ScTaCr4 (F-43m) by r2SCAN -> hull distance 178 meV/atom, E_coh 4.15 eV per atom, electronic DOS g(EF) 0.44 per eV per atom, bare Sommerfeld coefficient 6.24 mJ/(mol K²), theoretical density 8.55 g/cm³, spin-orbit-corrected formation energy per atom 0.175 eV per atom
CaFe2O4-type BaLa2O4 by harmonic phonons in HSE06 (as a correction to r2SCAN's) -> HSE06 vibrational entropy S_vib at 298 K 204.4 J/(mol K), harmonic vibrational specific heat Cv at T = 298 K calculated with HSE06 155.4 J/(mol K), HSE06 ratio of the top to the bottom of the first phonon gap (1 if gapless) 1.13, HSE06 highest zone-center phonon frequency without the non-analytical correction 547 cm^-1, minimum phonon frequency ω_min from the HSE06 hybrid functional (negative if imaginary, otherwise 0) 0 cm^-1, lowest HSE06 optical phonon frequency at Γ (negative if imaginary) 38 cm^-1
intermetallic Co7Au (Fm-3m, no. 225), lattice parameters set to Co7Cu values by PBEsol+DMFT -> linear specific heat coefficient γ 128.72 mJ/(mol K²)
anti-CdI2-type Ti2O (P-3m1, no. 164), [1-100] axis strained uniaxially by -1% by PBEsol+DMFT -> linear specific heat coefficient γ 3.072 mJ/(mol K²)
Co (P6/mmm, no. 191), (0001) face, 10.4 Å thick by PBEsol+DMFT -> linear specific heat coefficient γ 17.20 mJ/(mol K²)
BaLaSbO5 (Pnma) by PET-MAD, harmonic, at constant volume, on a structure that the potential relaxed and DFT didn't -> lattice specific heat Cv at 298 K (harmonic phonons, ML potential) 163.2 J/(mol K)
vanadium manganese germanide V6MnGe (Pm-3, no. 200) by r2SCAN -> hull distance 28 meV/atom, E_coh 4.62 eV per atom, electronic DOS g(EF) 0.76 per eV per atom, bare Sommerfeld coefficient 14.40 mJ/(mol K²), theoretical density 6.87 g/cm³
barium magnesium germanide BaMg4Ge3 (P4/mmm, no. 123) by PET-OMAD-S (machine-learned potential) -> lowest zone-centre optic mode frequency (negative when imaginary) 70.81 cm^-1, mean coefficient of linear thermal expansion at T = 300 K 19.61 ×10⁻⁶ K⁻¹, overall Grueneisen parameter (T = 300 K) 1.607, heat capacity Cp at 300 K 193.76 J/(mol K), entropy S at T = 298.15 K 276.72 J/(mol K)
MnGe2F6 (P2_1/c, no. 14) by r2SCAN+U -> vibrational entropy at 50 K 40.5 J/(mol K), vibrational entropy at 100 K 99.9 J/(mol K), vibrational entropy at 200 K 199.8 J/(mol K), vibrational entropy at 298 K 272.7 J/(mol K), vibrational entropy at 600 K 418.5 J/(mol K), vibrational entropy at 1000 K 530.1 J/(mol K)
intermetallic CrCo5 (Cmmm, no. 65) by PBEsol+DMFT -> linear specific heat coefficient γ 36.354 mJ/(mol K²)
TiSi4C5 (I-4, no. 82) by PET-OMAD-S (machine-learned potential) -> lowest zone-centre optic mode frequency (negative when imaginary) 276.2 cm^-1, mean coefficient of linear thermal expansion at T = 300 K 2.336 ×10⁻⁶ K⁻¹, overall Grueneisen parameter (T = 300 K) 0.614, heat capacity Cp at 300 K 149.6 J/(mol K), entropy S at T = 298.15 K 104.7 J/(mol K)
platinum iridium oxide Pt2IrO6 (C2/m, no. 12) by r2SCAN+rVV10 -> heat capacity Cv at 50 K 22.5 J/(mol K), heat capacity Cv at 100 K 53.1 J/(mol K), heat capacity Cv at 200 K 114.3 J/(mol K), heat capacity Cv at 298 K 157.5 J/(mol K), heat capacity Cv at 600 K 203.4 J/(mol K), heat capacity Cv at 1000 K 216.9 J/(mol K)
palladium zinc antimonide Pd6ZnSb (P4/mmm, no. 123) by r2SCAN -> hull distance 32 meV/atom, E_coh 3.95 eV per atom, electronic DOS g(EF) 0.64 per eV per atom, bare Sommerfeld coefficient 12.16 mJ/(mol K²), theoretical density 11.16 g/cm³, spin-orbit-corrected formation energy per atom -0.368 eV per atom
Cs2KCu2Br6 (C2/m) by r2SCAN+U+rVV10 -> hull distance 64 meV/atom, electronic DOS g(EF) 0.32 per eV per atom, bare Sommerfeld coefficient 8.4 mJ/(mol K²), theoretical density 3.86 g/cm³
BaMgPF (P4/nmm) by PET-OMAD-S (machine-learned potential) -> lowest zone-centre optic mode frequency (negative when imaginary) 74.13 cm^-1, mean coefficient of linear thermal expansion at T = 300 K 18.20 ×10⁻⁶ K⁻¹, overall Grueneisen parameter (T = 300 K) 1.470, heat capacity Cp at 300 K 93.96 J/(mol K), entropy S at T = 298.15 K 122.72 J/(mol K)
TmAlB4 (Pbam) by r2SCAN -> hull distance 0.0 meV/atom, electronic DOS g(EF) 0.12 per eV per atom, bare Sommerfeld coefficient 1.68 mJ/(mol K²), theoretical density 6.68 g/cm³
intermetallic HfNb (Imma, no. 74) by r2SCAN -> hull distance 50 meV/atom, E_coh 6.35 eV per atom, electronic DOS g(EF) 1.36 per eV per atom, bare Sommerfeld coefficient 6.40 mJ/(mol K²), theoretical density 11.22 g/cm³, spin-orbit-corrected formation energy per atom 0.046 eV per atom
calcium manganese germanide Ca2MnGe2 (C2/m, no. 12) by r2SCAN -> hull distance 50 meV/atom, E_coh 3.66 eV per atom, electronic DOS g(EF) 0.24 per eV per atom, bare Sommerfeld coefficient 2.85 mJ/(mol K²), theoretical density 4.14 g/cm³
Mn4ZnGeN2 (P-6m2, no. 187) by r2SCAN -> hull distance 58 meV/atom, E_coh 3.83 eV per atom, electronic DOS g(EF) 0.41 per eV per atom, bare Sommerfeld coefficient 7.84 mJ/(mol K²), theoretical density 6.55 g/cm³
chromium oxide Cr3O5 (C2/c, no. 15) by r2SCAN+U, harmonic, at constant volume -> harmonic isochoric heat capacity at 298 K from r2SCAN with a Hubbard U correction 141.6 J/(mol K)
intermetallic HfPd6Ga (P4/mmm, no. 123) by r2SCAN -> hull distance 17 meV/atom, E_coh 4.91 eV per atom, electronic DOS g(EF) 0.29 per eV per atom, bare Sommerfeld coefficient 5.52 mJ/(mol K²), theoretical density 12.06 g/cm³, spin-orbit-corrected formation energy per atom -0.687 eV per atom
CeNiAsO (P4/nmm) by r2SCAN -> hull distance 0.0 meV/atom, E_coh 5.62 eV per atom, electronic DOS g(EF) 0.90 per eV per atom, bare Sommerfeld coefficient 8.52 mJ/(mol K²), theoretical density 7.38 g/cm³ [experimental value: Sommerfeld coefficient = 203.2 mJ/(mol K²)]
copper aluminum chromium sulfide CuAl2Cr3S8 (R3m, no. 160) by r2SCAN -> vibrational entropy at 50 K 15 J/(mol K), vibrational entropy at 100 K 71 J/(mol K), vibrational entropy at 200 K 210 J/(mol K), vibrational entropy at 298 K 322 J/(mol K), vibrational entropy at 600 K 547 J/(mol K), vibrational entropy at 1000 K 722 J/(mol K)
Ti4Nb2C3Sb3 (C2/c, no. 15) by r2SCAN -> hull distance 20 meV/atom, E_coh 5.86 eV per atom, electronic DOS g(EF) 0.52 per eV per atom, bare Sommerfeld coefficient 14.6 mJ/(mol K²), theoretical density 7.05 g/cm³, spin-orbit-corrected formation energy per atom -0.689 eV per atom
Rb2Cu3ZnF12 (R-3m) by r2SCAN -> hull distance 0.0 meV/atom, E_coh 3.63 eV per atom, electronic DOS g(EF) 0.24 per eV per atom, bare Sommerfeld coefficient 10.4 mJ/(mol K²), theoretical density 4.17 g/cm³
Sc2TiN3 (P-3m1), element: Ti by r2SCAN, harmonic, at constant volume -> isochoric heat capacity at 298 K from r2SCAN harmonic lattice dynamics 110.4 J/(mol K)
titanium boride TiB (Cmcm, no. 63) by PBEsol+DMFT -> linear specific heat coefficient γ 2.698 mJ/(mol K²) [experimental value: TiB (Pnma): Sommerfeld coefficient = 2.96 mJ/(mol K²)]
intermetallic HfTiNbMn3 (I4/mmm, no. 139) by PBEsol+DMFT -> linear specific heat coefficient γ 25.140 mJ/(mol K²)
intermetallic Fe2NiPt (P4/mmm, no. 123) by r2SCAN -> hull distance 0.0 meV/atom, E_coh 5.16 eV per atom, electronic DOS g(EF) 0.63 per eV per atom, bare Sommerfeld coefficient 5.92 mJ/(mol K²), theoretical density 12.04 g/cm³, spin-orbit-corrected formation energy per atom -0.242 eV per atom
V9TlSn2 (P-3c1), double counting: fixed, bands: pbesol, kelvin: 600 by PBEsol+DMFT at 600 K with a fixed double counting -> smaller of the magnetic-ion shares of the valence and conduction band edge states in DMFT, taken as 0 when no gap exists or a wide band sets it 0.00 %, electronic heat capacity coefficient by DMFT 76 mJ/(mol K²)
orthorhombic SrSnO3 (Pnma, no. 62) by r2SCAN, harmonic, at constant volume -> isochoric heat capacity at 298 K from r2SCAN harmonic lattice dynamics 101.0 J/(mol K)
barium magnesium phosphide Ba2Mg2P3 (C2/m, no. 12) by r2SCAN+rVV10 -> vibrational entropy at 50 K 23.8 J/(mol K), vibrational entropy at 100 K 74.2 J/(mol K), vibrational entropy at 200 K 161.0 J/(mol K), vibrational entropy at 298 K 222.6 J/(mol K), vibrational entropy at 600 K 339.5 J/(mol K), vibrational entropy at 1000 K 427.7 J/(mol K)